Calculated properties

| crystal | symmetry | system | functional | result | lab value |
|---|---|---|---|---|---|
| In4Al3As4Sb3 | R3m | - | r²SCAN | a 4.328 angstrom; cell parameter along the c axis 74.58 angstrom | - |
| Ga3NP2 | Imm2 | - | r²SCAN | a 3.632 angstrom; b-axis length 10.95 angstrom; cell parameter along the c axis 5.095 angstrom | - |
| 2H-WTe2 | - | - | r2SCAN+rVV10 | a 3.539 angstrom; cell parameter along the c axis 14.21 angstrom; theoretical density 9.457 g cm⁻³; average distance from each atom to its closest neighbor 2.723 angstrom; minimum first-shell coordination distance d_min of Te 2.723 angstrom; longest center-to-vertex distance in the Te coordination polyhedron 2.723 angstrom | WTe2 (orthorhombic, Pmn21): density 9.43 g/cm³ (298 K) |
| FrRuF6 | R-3m | - | HSE06 | a 8.258 angstrom; cell parameter along the c axis 8.346 angstrom | - |
| ZnCN2 | I-42d | at 2 GPa | HSE06 | a 8.768 angstrom; cell parameter along the c axis 5.409 angstrom; theoretical density 3.367 g cm⁻³; average distance from each atom to its closest neighbor 1.407 angstrom; minimum first-shell coordination distance d_min of Zn 1.977 angstrom; longest center-to-vertex distance in the Zn coordination polyhedron 2.028 angstrom | ZnCN2 (I-42d) at ambient pressure: a = 8.805, c = 5.433 Å (single crystal, 293 K, single-crystal X-ray diffraction) |
| Fe6CSi2 | P-62m | spins ferromagnetic | r²SCAN | a 6.129 angstrom; cell parameter along the c axis 2.892 angstrom; theoretical density 7.116 g cm⁻³; average distance from each atom to its closest neighbor 2.234 angstrom | - |
| Ba3Mn2CoO9 | R3m | - | r²SCAN | a 5.645 angstrom; cell parameter along the c axis 20.78 angstrom | - |
| Co4Ni | Immm | - | PBEsol | a 2.436 angstrom; b-axis length 3.485 angstrom; cell parameter along the c axis 12.20 angstrom; theoretical density 9.439 g cm⁻³; average distance from each atom to its closest neighbor 2.428 angstrom; average bond length from Ni to its 12 closest atoms 2.452 angstrom | - |
| Cs5P5Se12 | P-4 | - | LDA | a 13.505 angstrom; cell parameter along the c axis 7.316 angstrom | a = 13.968, c = 7.546 Å (292 K, diffraction) |
| RhGaS | Pmn21 | -1% uniaxial strain along [010] | HSE06 | a 2.917 angstrom; b-axis length 5.341 angstrom; cell parameter along the c axis 6.167 angstrom; theoretical density 7.074 g cm⁻³; average distance from each atom to its closest neighbor 2.321 angstrom; minimum first-shell coordination distance d_min of S 2.267 angstrom | - |
| Ba2TlNbO6 | R-3 | - | HSE06 | a 5.945 angstrom; cell parameter along the c axis 14.49 angstrom; theoretical density 7.502 g cm⁻³; average distance from each atom to its closest neighbor 2.164 angstrom; minimum first-shell coordination distance d_min of Nb 1.979 angstrom; longest center-to-vertex distance in the Nb coordination polyhedron 1.979 angstrom | - |
| Hf4AgIn3 | I4/mmm | - | r²SCAN | a 4.348 angstrom; cell parameter along the c axis 17.54 angstrom; theoretical density 11.68 g cm⁻³; average distance from each atom to its closest neighbor 3.067 angstrom; minimum first-shell coordination distance d_min of Hf 3.064 angstrom; longest center-to-vertex distance in the Hf coordination polyhedron 3.113 angstrom | - |
| PtNi | Pmmn | +1% uniaxial strain along [001] | PBEsol | a 2.669 angstrom; b-axis length 3.662 angstrom; cell parameter along the c axis 5.303 angstrom; theoretical density 16.26 g cm⁻³; average distance from each atom to its closest neighbor 2.525 angstrom; minimum first-shell coordination distance d_min of Pt 2.525 angstrom | - |
| C7H5NS5 | P-1 | -1.5% uniaxial strain along [100] | r2SCAN+D3(BJ) | a 3.942 angstrom; b-axis length 10.28 angstrom; cell parameter along the c axis 12.14 angstrom; theoretical density 1.786 g cm⁻³; average distance from each atom to its closest neighbor 1.340 angstrom; minimum first-shell coordination distance d_min of S 1.352 angstrom | - |
| hexagonal YGaO3 | P63cm | Al(Ga), 1 in 6 | r²SCAN | a 6.035 angstrom; cell parameter along the c axis 11.59 angstrom; average of the 5 shortest interatomic distances from the doping site 1.902 angstrom; relative variation of the volume per atom -0.840 % | - |
| Fe5GaGe2 | I4/mmm | - | PBEsol | a 5.657 angstrom; cell parameter along the c axis 5.677 angstrom | - |
| BaLa2In2Se7 | Pbam | - | r²SCAN | a 12.228 angstrom; b-axis length 13.060 angstrom; cell parameter along the c axis 4.225 angstrom | - |
| HfNi2Si2 | I4/mmm | at 5 GPa | r²SCAN | a 3.688 angstrom; cell parameter along the c axis 9.568 angstrom; theoretical density 8.985 g cm⁻³; average distance from each atom to its closest neighbor 2.353 angstrom; minimum first-shell coordination distance d_min of Hf 2.846 angstrom; longest center-to-vertex distance in the Hf coordination polyhedron 3.020 angstrom | - |
| CrAs2 | C2/m | +4.5% uniaxial strain along [001] | r²SCAN | a 8.925 angstrom; b-axis length 3.162 angstrom; cell parameter along the c axis 7.731 angstrom; theoretical density 7.197 g cm⁻³; average distance from each atom to its closest neighbor 2.456 angstrom; minimum first-shell coordination distance d_min of Cr 2.451 angstrom | - |
| Mg2Pd3Sb | P-3m1 | +1.2% biaxial strain in the (0001) plane | r²SCAN | a 4.601 angstrom; cell parameter along the c axis 5.509 angstrom; theoretical density 8.050 g cm⁻³; average distance from each atom to its closest neighbor 2.732 angstrom; minimum first-shell coordination distance d_min of Mg 2.720 angstrom; longest center-to-vertex distance in the Mg coordination polyhedron 3.249 angstrom | - |
| ordered Al2Se1.5S1.5 | Cm | - | r2SCAN+D3(BJ) | a 19.30 angstrom; b-axis length 3.656 angstrom; cell parameter along the c axis 6.304 angstrom; theoretical density 3.464 g cm⁻³; average distance from each atom to its closest neighbor 2.319 angstrom; β (conventional cell) 108.1 deg | - |
| cubic BaTiO3 | Pm-3m | - | BLYP | a 4.064 angstrom | a = 4.009 Å (cubic, cubic phase, stable above 130 C) |
| PrRu4P12 | Im-3 | - | AM05 | a 8.009 angstrom | a = 8.049 Å (skutterudite) |
| BeSnPAs | I212121 | Bi(Sn), 1 in 10 | r²SCAN | a 5.527 angstrom; b-axis length 5.528 angstrom; cell parameter along the c axis 11.11 angstrom; average of the 4 shortest interatomic distances from the doping site 2.728 angstrom; relative variation of the volume per atom 0.923 % | - |
| WAs | Pnma | - | r²SCAN | a 6.108 angstrom; b-axis length 3.396 angstrom; cell parameter along the c axis 6.295 angstrom; theoretical density 13.16 g cm⁻³; average distance from each atom to its closest neighbor 2.552 angstrom; minimum first-shell coordination distance d_min of W 2.552 angstrom | - |
| Sc5In4Ge | P4/mmm | -3% biaxial strain in the (110) plane | r²SCAN | a 3.200 angstrom; cell parameter along the c axis 20.39 angstrom; theoretical density 6.028 g cm⁻³; average distance from each atom to its closest neighbor 2.973 angstrom; minimum first-shell coordination distance d_min of Ge 2.823 angstrom; longest center-to-vertex distance in the Ge coordination polyhedron 3.200 angstrom | - |
| IrCu6 | R-3m | -0.5% uniaxial strain along [0001] | r²SCAN | a 4.084 angstrom; cell parameter along the c axis 17.43 angstrom; theoretical density 11.35 g cm⁻³; average distance from each atom to its closest neighbor 2.427 angstrom; minimum first-shell coordination distance d_min of Ir 2.507 angstrom; longest center-to-vertex distance in the Ir coordination polyhedron 2.857 angstrom | - |
| Co2PdGeSi2 | P4/mmm | at 6 GPa | r²SCAN | a 2.731 angstrom; cell parameter along the c axis 9.525 angstrom; theoretical density 8.250 g cm⁻³; average distance from each atom to its closest neighbor 2.424 angstrom; minimum first-shell coordination distance d_min of Pd 2.639 angstrom; longest center-to-vertex distance in the Pd coordination polyhedron 3.127 angstrom | - |
| Pt | I4/mmm | - | r²SCAN | a 3.377 angstrom; cell parameter along the c axis 2.713 angstrom; theoretical density 20.94 g cm⁻³; average distance from each atom to its closest neighbor 2.713 angstrom; shortest interatomic contact 2.713 angstrom | Pt (cubic, Fm-3m): density 21450 kg/m³ (293 K) |
| thortveitite-type In2Si2O7 | - | W(Si), 25% W | r²SCAN | a 6.597 angstrom; b-axis length 8.758 angstrom; cell parameter along the c axis 4.907 angstrom; average of the 4 shortest interatomic distances from the doping site 1.901 angstrom; relative variation of the volume per atom 5.046 % | - |
| In3GaAlN5 | R3m | - | r²SCAN | a 3.369 angstrom; cell parameter along the c axis 41.77 angstrom; theoretical density 6.204 g cm⁻³; average distance from each atom to its closest neighbor 2.024 angstrom | - |
| gamma′-TiCo3 | - | +1.6% uniaxial strain along [111] | PBEsol | a 3.564 angstrom; theoretical density 8.245 g cm⁻³; average distance from each atom to its closest neighbor 2.503 angstrom; minimum first-shell coordination distance d_min of Ti 2.503 angstrom; longest center-to-vertex distance in the Ti coordination polyhedron 2.536 angstrom | unstrained TiCo3 (cubic, Pm-3m): a = 3.613 Å |